crystal & symmetry & system & experiment & functional & remark & result \\
\hline
FrNiCoF6 & Imma & at 300 K & - & r²SCAN+U & - & κph ∥ a 1.5 W/m·K; b-axis lattice thermal conductivity 1.6 W/m·K; c-axis phonon thermal conductivity kph 1.5 W/m·K \\
RbMgP & P4/nmm & for T = 600 K & - & r²SCAN+rVV10 & - & κph ∥ a 2.5 W/m·K; b-axis lattice thermal conductivity 2.5 W/m·K; c-axis phonon thermal conductivity kph 0.81 W/m·K \\
NaCl-type GaTe & - & for T = 300 K & GaTe (C2/m): thermal conductivity 8 W/(m K) (single crystal, 300 K, laser flash) & r2SCAN meta-GGA & metallic, and in good metals electrons carry most of the heat; the lattice part leaves out scattering by electrons, so may be too high & lattice component of thermal conductivity (κl) 2.7 W/m·K; monoisotopic lattice thermal conductivity 2.8 W/m·K; lattice thermal conductivity at a grain size of 100 nm 2.5 W/m·K; thermal diffusivity of the lattice 1.7 mm²/s; constant-volume heat capacity 1.62 MJ/(m³ K); heat-capacity-weighted relative anharmonic linewidth (% of phonon frequency) 4.5 \\
CeH2CP2O6 & C2/m & for T = 600 K & - & r²SCAN+U & - & b-axis lattice thermal conductivity 2.5 W/m·K; c-axis phonon thermal conductivity kph 2.5 W/m·K \\
HgBeTe2 & Cm & for T = 300 K & - & r²SCAN+rVV10 & - & κph ∥ a 1.2 W/m·K; b-axis lattice thermal conductivity 2.1 W/m·K; c-axis phonon thermal conductivity kph 1.5 W/m·K \\
NaLuSiO4 & Pnma & for T = 600 K & - & r2SCAN meta-GGA & - & lattice component of thermal conductivity (κl) 3.1 W/m·K; monoisotopic lattice thermal conductivity 3.1 W/m·K; lattice thermal conductivity at a grain size of 100 nm 2.4 W/m·K; thermal diffusivity of the lattice 1.0 mm²/s; constant-volume heat capacity 2.95 MJ/(m³ K); heat-capacity-weighted relative anharmonic linewidth (% of phonon frequency) 3.5 \\
scheelite-type LiScF4 & - & for T = 600 K & - & r2SCAN meta-GGA & - & κph ∥ a 3.0 W/m·K; b-axis lattice thermal conductivity 3.0 W/m·K; c-axis phonon thermal conductivity kph 3.2 W/m·K \\
Lu4Zr3O12 & P1 & at 600 K & - & r2SCAN meta-GGA & - & lattice component of thermal conductivity (κl) 1.9 W/m·K; monoisotopic lattice thermal conductivity 1.9 W/m·K; lattice thermal conductivity at a grain size of 100 nm 1.6 W/m·K; thermal diffusivity of the lattice 0.61 mm²/s; constant-volume heat capacity 3.06 MJ/(m³ K); heat-capacity-weighted relative anharmonic linewidth (% of phonon frequency) 6.6 \\
Cs4Cu3F10 & C2 & for T = 300 K & - & r2SCAN meta-GGA & - & κph ∥ a 0.74 W/m·K; b-axis lattice thermal conductivity 0.77 W/m·K; c-axis phonon thermal conductivity kph 0.65 W/m·K \\
Mg8B5N10I & Imma & at 600 K & - & r2SCAN meta-GGA & - & lattice component of thermal conductivity (κl) 4.2 W/m·K; monoisotopic lattice thermal conductivity 4.3 W/m·K; lattice thermal conductivity at a grain size of 100 nm 3.4 W/m·K; thermal diffusivity of the lattice 1.7 mm²/s; constant-volume heat capacity 2.41 MJ/(m³ K); heat-capacity-weighted relative anharmonic linewidth (% of phonon frequency) 2.3 \\
BaSrMgSb2 & Cmc21 & at 600 K & - & r²SCAN+rVV10 & - & lattice component of thermal conductivity (κl) 0.97 W/m·K; monoisotopic lattice thermal conductivity 0.98 W/m·K; lattice thermal conductivity at a grain size of 100 nm 0.81 W/m·K; thermal diffusivity of the lattice 0.84 mm²/s; constant-volume heat capacity 1.16 MJ/(m³ K); heat-capacity-weighted relative anharmonic linewidth (% of phonon frequency) 3.3 \\
Ga7AlO12 & P-1 & at 600 K & - & r2SCAN meta-GGA & - & lattice component of thermal conductivity (κl) 6.4 W/m·K; monoisotopic lattice thermal conductivity 6.5 W/m·K; lattice thermal conductivity at a grain size of 100 nm 4.6 W/m·K; thermal diffusivity of the lattice 1.8 mm²/s; constant-volume heat capacity 3.65 MJ/(m³ K); heat-capacity-weighted relative anharmonic linewidth (% of phonon frequency) 2.8 \\